Computed values

Crystal & Space group & Case & Functional & Remark & Result & lab value \\
\hline
LaYSi4 & P6/mmm & - & r2SCAN & - & formation enthalpy -0.6 eV per atom & - \\
Y$_{4}$Ir$_{3}$ & I$\bar{4}$3d, no. 220 & - & PBE & - & ρ 9.74 g/cm3; E$_{compound}$ − E$_{competing}$ phases 67 meV/atom; energy of cohesion 6.25 eV per atom; density of states at the Fermi level 0.48 per eV per atom & - \\
dolomite-type SrMg(CO$_{3}$)$_{2}$ & - & - & HSE06 & - & calculated energy gap 7.1 eV & - \\
Ba$_{2}$Cu$_{2}$ZrS$_{5}$ & C2/m, no. 12 & - & r2SCAN+rVV10 & - & volume 22 Å^3/atom & - \\
vanadium sesquioxide (V$_{2}$O$_{3}$) & Ia$\bar{3}$, no. 206 & - & r2SCAN & - & maximum atomic magnetic moment μ$_{max}$ 1.65 μB; magnetic polarization J 0.91 T; absolute DOS spin polarization at E$_{F}$ 100 %; energy of the lowest non-ferromagnetic order relative to the ferromagnetic state 7 meV per magnetic atom & ordered moment 0.4 μB (cubic bixbyite, for V, 4 K, neutron powder diffraction) \\
strontium tellurite (SrTeO$_{3}$) & P2$_{1}$/m, no. 11 & - & r2SCAN, of the electrons alone, at long wavelengths & - & optical refractive index 1.984; linear birefringence 0.290 & - \\
NaW2O6 & I4/mmm & - & PBEsol & - & calculated energy gap 0.0 eV & - \\
Li$_{4}$Sr$_{3}$Mg$_{13}$P$_{4}$ & P4/nmm, no. 129 & - & r2SCAN & - & net magnetic moment μ 0.0 μB/atom & - \\
ordered Sc$_{0.75}$Al$_{0.25}$N & I4/mmm, no. 139 & -1% biaxial strain in the (001) plane & PBE & doubtful & m$_{e}$* 0.20 mₑ & - \\
NaCa$_{2}$Ta$_{3}$O$_{10}$ & I$\bar{4}$m2, no. 119 & - & r2SCAN+rVV10 & - & net magnetic moment μ 0.0 μB/atom & - \\
KBa$_{2}$SbO & P4/mmm, no. 123 & - & PBEsol & - & PBEsol (∂P/∂T)_V at 300 K 2.44 MPa/K; (∂T/∂P)_S at 300 K from PBEsol 13.6 K/GPa & - \\
defect chalcopyrite cadmium gallium telluride & - & - & r2SCAN+rVV10 & - & volume 32 Å^3/atom & volume 31.32 Å³/atom (diffraction) \\
ordered CsBa$_{0.5}$Sr$_{0.5}$I$_{3}$ & P2$_{1}$/c, no. 14 & - & r2SCAN+rVV10 & - & formation enthalpy -1.9 eV per atom & - \\
ZrGeO4 & R-3m & +2.4% shear strain between [1-100] and [0001] & LDA & - & calculated energy gap 4.6 eV & - \\
SrZrSe$_{2}$ & P4/mmm, no. 123 & - & PBEsol & - & ρ 5.92 g/cm3; density of states at the Fermi level 0.63 per eV per atom & - \\
Re$_{2}$SiC & P6$_{3}$/mmc, no. 194 & - & r2SCAN & - & formation enthalpy 0.1 eV per atom & - \\
Li$_{2}$MgGe & Fm$\bar{3}$m, no. 225 & - & HSE06 & - & formation enthalpy -0.3 eV per atom & - \\
K$_{11}$Cd$_{2}$Sb$_{5}$ & P$\bar{1}$, no. 2 & - & HSE06 & - & calculated minimum direct band gap 1.23 eV & - \\
ordered CuGa$_{0.5}$Al$_{0.5}$S$_{2}$ & I$\bar{4}$, no. 82 & - & Boltzmann equation in r2SCAN & - & average κ$_{L}$ (r2SCAN, 300 K) 8 W m-1 K-1 & - \\
Hf$_{3}$CN$_{2}$ & P$\bar{3}$m1, no. 164 & - & PBEsol+SOC & - & formation enthalpy -1.6 eV per atom & - \\
Zn$_{2}$N & R$\bar{3}$m, no. 166 & - & LDA & - & density of states N(E) averaged over approximately E$_{F}$ ± 0.2 eV 0.249 states/eV per atom; average electron speed at the Fermi level 7.432 10⁵ m/s; stiffness matrix element C11 218.2 GPa; stiffness matrix element C12 88.09 GPa; stiffness matrix element C13 112.6 GPa; stiffness matrix element C33 202.8 GPa & - \\
Ra$_{2}$FeRuO$_{6}$ & P6$_{3}$mc, no. 186 & - & PBEsol+DMFT at 600 K, paramagnetic & - & largest single-axis instantaneous local moment from dynamical mean-field theory 4.65 μB; largest persistent on-site moment along one axis in the paramagnetic DMFT solution 4.6 μB; DMFT band gap in the paramagnetic phase 0.9 eV & - \\
Pt$_{2}$P & Fm$\bar{3}$m, no. 225 & - & PBE & - & ρ 14.60 g/cm3; E$_{compound}$ − E$_{competing}$ phases 211 meV/atom; energy of cohesion 5.08 eV per atom; density of states at the Fermi level 1.01 per eV per atom & - \\
PbFCl-type LaSeF & P4/nmm & - & r2SCAN & - & volume 21 Å^3/atom & - \\